First-principles data

FeCuZn (Pbcm) by r2SCAN -> ρλ figure of merit along the worst transport axis 39.8 ×10⁻¹⁶ Ω m²
Sc2TiAl (P4/mmm) by r2SCAN -> V_zz(Sc) 0.71 ×10²¹ V/m², Sc quadrupolar asymmetry parameter η_Q 0.22, Sc NQCC (absolute value) 3.77 MHz, highest NQR transition frequency for Sc 0.803 MHz, V_zz(Ti) -2.84 ×10²¹ V/m², Ti quadrupolar asymmetry parameter η_Q 0.00
SiTe2 (I-42d) by r²SCAN+rVV10 -> mean phonon frequency ⟨ω⟩ for Si atoms 320 1/cm, mean phonon frequency ⟨ω⟩ for Te atoms 96 1/cm
CaHfRh4Si4 (P4/mmm) by r2SCAN -> ω_p 3.10 eV, √⟨v_F²⟩ 5.29 ×10⁵ m/s, ρ_0λ product 29.0 ×10⁻¹⁶ Ω m², lowest Drude plasma frequency 2.73 eV, largest principal value of ω_p 3.27 eV, product of bulk resistivity and mean free path (ρ_0λ) along the optimal axis 25.5 ×10⁻¹⁶ Ω m²
Ag3AsS4 (P-43n) by r2SCAN (remark: has imaginary modes) -> optical dielectric constant 7.44, ionic dielectric constant 6.27, n 2.73, birefringence magnitude 0.000, optical reflectivity at photon energies below E_g 0.215, electronic part of the polarisability (α_el) 28.2 Å³ per formula unit
AgIrS2 (P-3m1) by r2SCAN -> CBM effective mass 0.28 m0
Ca2Rh4CuAs3 (P-4m2) by r2SCAN -> As 4p electron count per atom (filled states) 3.7, normalized first moment of the occupied As 4p projected density of states about E_F -4.44 eV
BiMg2O2(PO4) (Cmcm), (010) surface, ending in 2 O over P by r2SCAN -> surface relaxation Δz of the outer O atoms (relative to the slab center, outward positive) -0.40 angstrom
Cs2CaPaSe4 (P2/m) by HSE06 -> calculated smallest direct band-gap energy E_g,dir 2.09 eV
Ti5Ge4 (Pnma) by r2SCAN -> formation energy from the elements -0.74 eV/atom
MgLaCu2 (P63/mmc) by HSE06 -> average DOS within approximately ±0.2 eV of the Fermi level 0.629 states/eV per atom
a-Si0.62Mg0.17Y0.11Al0.1O0.59N0.75 by r²SCAN+rVV10 (remark: a learned potential made the glass; this method failed its lab check; its conductivities tend to be low) -> thermal conductivity (Allen-Feldman, 300 K) 1.09 W m-1 K-1, D_th at 300 K 0.508 mm²/s
C16H20NiO10 (P-1) by r²SCAN+rVV10 -> shear elastic modulus 10.8 GPa, Young's modulus of elasticity 28.4 GPa, Poisson's ratio (μ) 0.31, density ρ 1.81 g/cm^3, bulk modulus (K) 18.5 GPa, A^U 7.0
TiNb2Se6 (C2/m) by r²SCAN+rVV10 -> interband imaginary permittivity ε″ at 3 eV 5.7, interband imaginary permittivity ε″ at 5 eV 11
HfRhAs (Pnma) by r2SCAN -> C44 82.8 GPa, C55 96.9 GPa, C66 103 GPa
defect chalcopyrite HgGa2Se4 (I-4) by r²SCAN+rVV10 -> band-gap shift per unit pressure 44.6 meV/GPa, calculated volumetric deformation potential of the energy gap -1.84 eV, calculated volume deformation potential of the minimum direct band gap -1.84 eV, bulk modulus (K) 41.4 GPa [lab value: bulk modulus 39 GPa (powder, high-pressure XRD to 13.2 GPa in methanol-ethanol)]
MgAl2GeN4 (I-42m), at 600 K by r2SCAN -> κ_lat 40 W m-1 K-1, isotopically pure lattice thermal conductivity 42 W m-1 K-1, lattice thermal conductivity at a grain size of 100 nm 22 W m-1 K-1, phonon thermal diffusivity 12 mm²/s, heat capacity at constant volume (C_v) 3.30 MJ/(m³ K), heat-capacity-weighted anharmonic linewidth (% of frequency) 0.63
BiInSb2Te6 (C2), C2 order with 54% unlike pairs by PBEsol -> average volume per atom 31.1 Å³ per atom
Mg3Ni2In4 (C2/m) by r2SCAN -> density of states at the Fermi energy 0.40 per eV per atom
FeRh(100) on top of monoclinic Ga2O3(100) by r²SCAN+rVV10 -> shortest film–substrate distance 2.10 angstrom, interface dipole (ID) -0.446 eV
Nb4Rh2Te13 (C2/m) by r²SCAN+rVV10 -> net spin moment 0.00 μ_B/atom
C14H18O2 (P-1) by r²SCAN+rVV10 -> B_0 12 GPa
V5Se4 (C2/m), dilute-limit Al incorporation by r2SCAN (remark: it replaces V; with a chemical potential of 0.0 eV for the replaced atom) -> enthalpy of solution from the pure element 0.78 eV
TiBrCl3 (Pmn21) by r²SCAN+rVV10 -> c-axis electron effective mass 9.3 m0, m_e* along a 26 m0, electron effective mass along b 32 m0
Rh3Zn2Ga (Cmmm) by r2SCAN -> PDOS(E_F) of rhodium 4d orbitals per eV per atom of Rh 0.48, PDOS(E_F) of zinc 3d orbitals per eV per atom of Zn 0.016, PDOS(E_F) of gallium 4s orbitals per eV per atom of Ga 0.028, PDOS(E_F) of gallium 4p orbitals per eV per atom of Ga 0.15
ordered SrBr0.25Cl1.75 (Pm) by PET-OMAD-S+D3(BJ) (machine-learned potential) -> polycrystalline shear wave velocity 1.814 km/s, Debye temperature from elastic constants 198.1 K
Mn2FeGeN (I4/mcm) by PET-OMat-S (machine-learned potential) -> average volume per atom 10.8 Å³ per atom
Mg2FePt9 (P4/mmm) by r2SCAN -> formation energy from the elements -0.52 eV/atom
BeSiAsP (I212121), wavelength: 940, thickness: 600, diameter: 5, bias: 1.2, gap: HSE06, bands: hse06 by a photodiode's simulation (drift-diffusion, with HSE06's gap and carriers and r²SCAN's spectrum) -> QE (λ = 940 nm) 0.00 %, bandwidth-efficiency product (BEP) 0.00 GHz
TlPa2Cl8 (P-1) by r²SCAN+rVV10 -> PDOS(E_F) of thallium 6s orbitals per eV per atom of Tl 0.00, PDOS(E_F) of thallium 6p orbitals per eV per atom of Tl 0.019, PDOS(E_F) of protactinium 6d orbitals per eV per atom of Pa 0.043, PDOS(E_F) of protactinium 5f orbitals per eV per atom of Pa 1.81, PDOS(E_F) of chlorine 3p orbitals per eV per atom of Cl 0.016
PdZn deposited on SiO2 by r2SCAN (remark: a learned potential made the glass) -> gate electrode EWF 3.954 eV, vacuum work function of the separated metal slab 4.274 eV, work per unit area to separate the interface without relaxation 0.226 J m-2
SiN2 (Pa-3), Cu substituting for Si, 1 in 8 by DD-RSH-CAM -> calculated widest band gap in the vicinity of the Fermi level 3.321 eV, calculated HOMO-LUMO gap 0.000 eV, net spin magnetization integrated over the cell 1 μ_B, largest local magnetic moment (spin contribution) 0.968 μ_B